Calculated properties

Q: What does PBEsol+DMFT give for MnPt₄Co₄ (#139)?
A: The max. long-lived d moment (PM state) is 3.677 Bohr magnetons and the maximum equal-time d-shell moment is 3.826 Bohr magnetons.

Task: estimate the r²SCAN result for Pd5PtIn6 (Cmmm).
Answer: shortest Pd–In bond length 2.79 angstrom and shortest Pt–In bond length 2.83 angstrom

Q: What does r²SCAN give for Ba₂Au₃In₄Sn (#115)?
A: The orbital-resolved DOS at E_F for Ba 5d (eV⁻¹ per Ba atom) is 0.61, the orbital-resolved DOS at E_F for Au 5d (eV⁻¹ per Au atom) is 0.091, the orbital-resolved DOS at E_F for In 5s (eV⁻¹ per In atom) is 0.073, the orbital-resolved DOS at E_F for In 5p (eV⁻¹ per In atom) is 0.54, the orbital-resolved DOS at E_F for Sn 5s (eV⁻¹ per Sn atom) is 0.074 and the orbital-resolved DOS at E_F for Sn 5p (eV⁻¹ per Sn atom) is 0.36.

Task: estimate the r²SCAN result for NbPd9Sn2 (P4/mmm).
Answer: shear modulus μ 68.8 GPa, Young's modulus (Y) 183 GPa, Poisson's ratio 0.33, crystallographic density D_x 11.3 g cm⁻³, incompressibility K 178 GPa and universal anisotropy index A^U 0.21

Task: estimate the r2SCAN+rVV10 result for Y6AlSe4 (Cmcm).
Answer: electron occupation of the 4d subshell per yttrium atom 2.1, centroid of the occupied Y 4d PDOS (E_F = 0) -2.74 eV, electron occupation of the 3p subshell per aluminum atom 2.5, centroid of the occupied Al 3p PDOS (E_F = 0) -1.59 eV, electron occupation of the 4p subshell per selenium atom 4.6 and centroid of the occupied Se 4p PDOS (E_F = 0) -4.95 eV

Task: estimate the r²SCAN result for Sc₂CoSi₂ (#12).
Answer: √⟨u²⟩ per Cartesian component for Sc at 298 K 0.073 angstrom, √⟨u²⟩ per Cartesian component for Co at 298 K 0.069 angstrom and √⟨u²⟩ per Cartesian component for Si at 298 K 0.070 angstrom

Task: estimate the r2SCAN with HSE06 band edges result for interstitial O in P4ON6 (Pnnm) (in equilibrium with the phases into which the crystal would decompose).
Answer: ΔE_f(q = 0) with the Fermi energy at the VBM 4.15 eV, ΔE_f(q = -1) with the Fermi energy at the VBM 6.49 eV and ΔE_f(q = -2) with the Fermi energy at the VBM 8.35 eV

Q: What does r²SCAN give for RbCdIn₆ (#123)?
A: The plasma frequency is 3.71 eV, the Fermi-surface rms average of v_F is 7.63 ×10⁵ m/s, the ρ·λ is 30.3 ×10⁻¹⁶ Ω m², the minimum plasma energy ħω_p is 2.37 eV, the maximum Drude plasma frequency is 4.22 eV and the ρλ along the most favorable axis is 24.5 ×10⁻¹⁶ Ω m².

Q: What does r²SCAN give for NbVPt₈ (#65) (on the lattice of NbVAu8)?
A: The lowest q = 0 optical phonon frequency ν_opt (minus sign if imaginary) is 28.71 1/cm.

Q: What does optB86b-vdW give for Pt₂CoAl (#123)?
A: The E_f is -0.55 eV per atom.

Q: What does r2SCAN with HSE06 band edges give for the Ni(Mg) defect in CuMg₂InS₄ (#121) (in the growth that favours it most) (remark: further charges may be stable)?
A: The defect formation energy with E_F halfway between the VBM and CBM is 0.32 eV.

Task: estimate the optB86b-vdW result for InSbTe₄ (#12).
Answer: crystallographic density D_x 6.67 g cm⁻³, E_compound − E_competing phases 58 meV atom⁻¹ and electronic density of states at the Fermi level N(E_F) 0.63 per eV per atom

Q: What does r²SCAN give for CaAgScS₃ (#63)?
A: The electron effective mass m* is 1.00 m₀.

Task: estimate the r²SCAN result for SrSiF (R-3m).
Answer: computed direct gap E_g^dir 1.59 eV

Task: estimate the r²SCAN result for Ba₂Pd₂Ga₃ (#12).
Answer: interband contribution to ε_2 at 3 eV 9.8 and interband contribution to ε_2 at 5 eV 4.8

Q: What does r²SCAN give for Ce3AsS5Cl2 (Cc)?
A: The E_f is -2.01 eV per atom.

Q: What does HSE give for CuC2NH2Br (P-1)?
A: The computed electronic band gap is 2.08 eV.

Task: estimate the r²SCAN result for Nb₂V₃B₆ (#65).
Answer: interband contribution to ε_2 at 0.5 eV 62, interband contribution to ε_2 at 0.75 eV 37, interband contribution to ε_2 at 1 eV 39, interband contribution to ε_2 at 1.25 eV 33, interband contribution to ε_2 at 1.5 eV 28 and interband contribution to ε_2 at 2 eV 21

Q: What does r2SCANh give for Na₃Li₂Cu₃Ti₄O₁₂ (#12)?
A: The electronic dielectric constant is 4.97, the lowest zone-center optical phonon frequency is 69 1/cm, the max. Gamma-point phonon frequency (incl. LO/TO splitting) is 788 1/cm, the Δn(0) is 2.77 and the wavenumber of the lowest infrared-active vibration is 109 1/cm.

Q: What does PET-MAD-S 1.6 (machine-learned potential) give for Ni₂CuSn (#139)?
A: The average volume per atom is 12.9 Å³ per atom.
Measurements on Ni2CuSn (Fm-3m) find a volume of 13.05 Å³/atom (diffraction).

Q: What does the bands' velocities (r2SCAN, with PBEsol's spin-orbit correction) give for YPdSn (#62)?
A: The unscreened plasma frequency (r2SCAN, spin-orbit corrected where applicable) is 3.75 eV.

Task: estimate the r²SCAN result for cubic Laves phase PrPt₂.
Answer: plasma frequency 3.35 eV, Fermi-surface rms average of v_F 5.69 ×10⁵ m/s and ρ·λ 25.4 ×10⁻¹⁶ Ω m²

Task: estimate the r²SCAN result for Ca3AgO4 (Pm-3m) (remark: metallic, and in good metals electrons carry most of the heat).
Answer: B/G 1.76, longitudinal elastic wave velocity (v_l) 6.88 km s⁻¹, transverse wave speed c_T 3.91 km s⁻¹, average speed of sound 4.35 km s⁻¹, characteristic Debye temperature Θ 546 K and κ_L,min 1.5 W/(m·K)

Task: estimate the r²SCAN result for La₂Ga₃Si₂ (#12).
Answer: electron occupation of the 4p subshell per gallium atom 1.8, centroid of the occupied Ga 4p PDOS (E_F = 0) -2.90 eV, electron occupation of the 3p subshell per silicon atom 2.7 and centroid of the occupied Si 3p PDOS (E_F = 0) -3.13 eV